Calculated properties

- potassium aluminate [Pbca]: r2SCAN unit cell dimension a 5.418 angstrom, b 10.88 angstrom, unit-cell edge length c 15.47 angstrom, mass density 2.856 g/cm^3, average nearest-neighbor distance 2.003 angstrom, shortest O–neighbor distance in the first coordination shell 1.755 angstrom [measured: a = 5.433, b = 10.924, c = 15.469 Å (295 K, Guinier-Hägg X-ray powder diffraction, on the paper's own axes)]
- tetragonal Ge$_3$Nb$_5$: HSE06 unit cell dimension a 10.155 angstrom, unit-cell edge length c 5.111 angstrom [measured: a = 10.148, c = 5.152 Å (α, Mo5Si3 type)]
- O$_6$Sb$_2$Se [Ccce]: HSE06 unit cell dimension a 5.576 angstrom, b 15.02 angstrom, unit-cell edge length c 5.608 angstrom, mass density 5.918 g/cm^3, average nearest-neighbor distance 1.901 angstrom
- Fe$_2$S$_2$SeTe [Pm], 8 GPa: r2SCAN unit cell dimension a 4.717 angstrom, b 3.502 angstrom, unit-cell edge length c 5.637 angstrom, mass density 6.840 g/cm^3, average nearest-neighbor distance 2.274 angstrom, shortest Se–neighbor distance in the first coordination shell 2.298 angstrom
- spinel cobalt chromite: HSEsol unit cell dimension a 8.252 angstrom [measured: a = 8.32 Å (spinel)]
- stannite-type copper zinc tin sulfide, Hf substitutional on Zn, on 1 of 4 sublattice sites: r2SCAN unit cell dimension a 5.500 angstrom, unit-cell edge length c 10.81 angstrom, mean dopant–neighbour distance over the 4 closest atoms 2.398 angstrom, per-atom volume change ΔV/V$_0$ 3.155 %
- MoSi2-type Al$_2$Os: PBE unit cell dimension a 3.183 angstrom, unit-cell edge length c 8.338 angstrom [measured: a = 3.162, c = 8.302 Å]
- MgSeTe$_4$Zn$_4$ [Imm2], -2.4% [001] uniaxial strain: r2SCAN unit cell dimension a 4.347 angstrom, b 4.349 angstrom, unit-cell edge length c 29.77 angstrom, mass density 5.165 g/cm^3, average nearest-neighbor distance 2.613 angstrom, shortest Zn–neighbor distance in the first coordination shell 2.516 angstrom
- AsGaIn$_4$Sb$_4$ [R3m]: r2SCAN unit cell dimension a 4.515 angstrom, unit-cell edge length c 55.39 angstrom, mass density 5.558 g/cm^3, average nearest-neighbor distance 2.726 angstrom
- orthorhombic europium trifluoride: PBE unit cell dimension a 6.682 angstrom, b 7.110 angstrom, unit-cell edge length c 4.453 angstrom [measured: a = 6.623, b = 7.018, c = 4.396 Å (293 K, X-ray diffraction, on the paper's own axes)]
- SmNbO4 [C2/c]: B3LYP unit cell dimension a 7.510 angstrom, b 11.400 angstrom, unit-cell edge length c 5.314 angstrom, β angle 134.72 deg [measured: b = 11.18 Å (powder XRD, on the paper's own axes)]
- Ca3WO6 [P21/c]: RPBE unit cell dimension a 5.631 angstrom, b 5.909 angstrom, unit-cell edge length c 9.919 angstrom, β angle 124.48 deg [measured: a = 5.546, b = 5.809 Å (powder X-ray diffraction, on the paper's own axes)]